Calculated properties

compound, symmetry, case, observed, functional, remark, result
Sr2Ir2CdSi, P4mm, -, -, PET-MAD-S 1.6 (machine-learned potential), -, atomic volume 24.7 Å^3/atom
InGe3As3Se, F222, -, -, HSE06, -, formation energy -0.10 eV atom⁻¹
MgNiGe, Pnma, "(101) surface, ending in Mg2Ge over Ni", -, r²SCAN, -, vacuum work function 3.66 eV
K3CeY2S6, C2/m, -, -, r2SCAN+rVV10, -, width of the fully spin-polarized energy window below the VBM 1.99 eV; opposite-spin conduction band edge above the CBM 0.06 eV
MgLaNi2Ga2(11-20), P-3m1, 8.4 Å thick layer, -, HSE12s, doubtful: it includes the strain energy of another functional's geometry, γ_surf 1.28 J/m2
La2O2(SeO4), C2/c, -, -, r²SCAN, -, vibrational free energy at 50 K 63 meV per atom; vibrational free energy at 100 K 61 meV per atom; vibrational free energy at 200 K 50 meV per atom; vibrational free energy at 298 K 31 meV per atom; vibrational free energy at 600 K -65 meV per atom; vibrational free energy at 1000 K -248 meV per atom
Pd4P, I41/a, -, -, r²SCAN, -, atomic volume 14.8 Å^3/atom
Zn2TeSe, P-4m2, -, -, r2SCAN+rVV10 and r2SCAN, -, dimensionless Fröhlich coupling strength for electrons 0.308; polaronic binding energy of a conduction electron 8.8 meV; effective mass of the electron polaron 0.13 m_e; hole–LO-phonon Fröhlich coupling α_h 0.581; hole polaron binding energy 17 meV; hole-polaron mass m_pol 0.46 m_e
Mg3ZrZn4, P4/mmm, -, -, r²SCAN, -, N_4d(E_F) of Zr in states/(eV·Zr atom) 0.86; N_3d(E_F) of Zn in states/(eV·Zn atom) 0.008
K3Ag2CdCl9, P-3m1, -, -, r2SCAN+rVV10, -, N_4d(E_F) of Ag in states/(eV·Ag atom) 0.55; N_4d(E_F) of Cd in states/(eV·Cd atom) 0.023; N_3p(E_F) of Cl in states/(eV·Cl atom) 0.22
YNiAl4, Pmma, -, YNiAl4 (Cmcm): formation enthalpy -327 kJ/mol (high-temperature direct synthesis calorimetry), r²SCAN, -, formation energy -0.52 eV atom⁻¹
Bi2O2(SO4), C2/c, -, -, HSE06, -, net magnetization 0.00 μB/atom
Ti3PtO, Cmcm, -, -, r²SCAN, -, lightness (L*) 81; CIELAB a* 0.00; b* coordinate in CIELAB colour space 6; colour coordinate C* (CIELAB) 6
Na2Tl3OsO6, C2/m, 189Os nuclear gamma resonance (NGR) spectrum, -, r²SCAN, -, δ(Os) relative to the ¹⁸⁹Ir source -1.46 mm/s
Ga4NP2As, Pmm2, in the Al4NP2As lattice, -, AM05, -, computed band-gap energy 0.37 eV
C4H6ON2S2, P-1, -, -, r2SCAN+rVV10 shifted to the HSE06 gap, -, refractive index extrapolated to infinite wavelength 1.84; ion-clamped dielectric constant 3.38; n(589 nm) 1.90; Δn(λ → ∞) 0.492; optical anisotropy Δn (589 nm) 0.581; Abbe number V_d 17
PdAg, I41/amd, -, -, r²SCAN, -, 4d-projected electron count per Pd site in the occupied bands 9.5; DOS-weighted average of E − E_F over occupied Pd 4d states -2.03 eV; 4d-projected electron count per Ag site in the occupied bands 9.8; DOS-weighted average of E − E_F over occupied Ag 4d states -4.33 eV
Rb2Ga2As2O7, P-3m1, -, -, r²SCAN, -, energy above the convex hull 0.0 meV per atom; crystal binding energy relative to isolated atoms 4.36 eV atom⁻¹; calculated density 4.02 g cm⁻³
wurtzite AlN, P63mc, Ti on Al's site next to Zn on Al's site, -, HSE06, -, pairing energy for Fermi level at the valence band maximum (positive = bound) 0.05 eV; pairing energy for Fermi level in the middle of the gap (positive = bound) 0.68 eV; pairing energy for Fermi level at the conduction band minimum (positive = bound) -0.51 eV; pairing energy for neutral pair from neutral constituents (positive = bound) 3.34 eV
C8H2Mn2O6, R-3, -, -, r2SCAN+rVV10, -, V_zz(Mn) 8.29 ×10²¹ V/m²; electric field gradient asymmetry η at the manganese nucleus 0.25; absolute value of the nuclear quadrupole coupling constant of manganese 66.1 MHz; highest pure quadrupole resonance frequency of manganese 19.6 MHz; V_zz(H) 2.87 ×10²¹ V/m²; electric field gradient asymmetry η at the hydrogen nucleus 0.06
Ti3Ni2Pd2As4, Pm, -, -, r²SCAN, -, N_3d(E_F) of Ti in states/(eV·Ti atom) 0.40; N_3d(E_F) of Ni in states/(eV·Ni atom) 0.18; N_4d(E_F) of Pd in states/(eV·Pd atom) 0.071; N_4s(E_F) of As in states/(eV·As atom) 0.004; N_4p(E_F) of As in states/(eV·As atom) 0.070
hexagonal GaTe, -, "arsenic atom occupying a tellurium lattice site, at the defect's most favorable μ limit", -, r2SCAN+rVV10 with HSE06 band edges, -, formation energy E_f of the defect with charge 0 for a Fermi level at the top of the valence band 0.83 eV; formation energy E_f of the defect with charge -1 for a Fermi level at the top of the valence band 0.87 eV
cubic CuBr(110)/tetragonal Si3Ge(112) [diamond structure (110)] interface, -, -, -, r2SCAN+rVV10 with dielectric-dependent hybrid r2SCAN band edges, not checked against measurements, ΔE_v (CuBr relative to Si3Ge) -1.10 eV; ΔE_c (CuBr relative to Si3Ge) 0.77 eV
Sc4CuZn2Ga, R-3m, -, -, r²SCAN, -, real relative permittivity (n² − k²) at 633 nm 2.6; absorptive part ε_2 of the complex permittivity for 633 nm light 17
CsWF7, Pa-3, -, -, r²SCAN, -, electron density-of-states effective mass 40 m_e; 300 K effective density of conduction-band states N_C 6.4e+21 per cm³; energy of the next conduction band above the lowest one 0.00 eV; energy separation ΔE to the next valence band 0.00 eV
Ca2Pd3ZnGe4, P-4m2, -, -, r²SCAN, -, bulk modulus B_0 93 GPa
MgCu2GeTe4, I-42m, "Pb substituting for Cu, 1 in 10", -, TM, doubtful: it includes the strain energy of another functional's geometry, substitution energy 0.86 eV
Fr2AmBr4, I4/mmm, -, -, r2SCAN+rVV10, -, electron effective mass m* 0.32 m_e
CaNi6Si4, P-6m2, -, -, r²SCAN, -, spectral reflectance R(λ) at 450 nm 45 %; spectral reflectance R(λ) at 550 nm 52 %; spectral reflectance R(λ) at 633 nm 50 %; spectral reflectance R(λ) at 650 nm 50 %
Ba2SrTlO, P4/mmm, -, -, GGA-PBEsol, -, DOS within ~0.2 eV of E_F 0.678 states/eV per atom; isotropic shear modulus μ (Hill approximation) 21.47 GPa; isotropic Young's modulus in the Voigt–Reuss–Hill (VRH) scheme 54.05 GPa; c11 61.80 GPa; c12 15.32 GPa; c13 30.13 GPa
MnPd7Te2, I4/mmm, -, -, r²SCAN, -, bulk resistivity times mean free path along the axis where the product is largest 18.1 ×10⁻¹⁶ Ω m²; charge-current spin polarization P_j 27 %
TaWO6, Fm-3m, -, -, r²SCAN, -, magnitude of the spin contribution to the oxygen magnetic moment in the presence of SOC 0.18 μB; total spin moment (SOC included) 1.00 μB per formula unit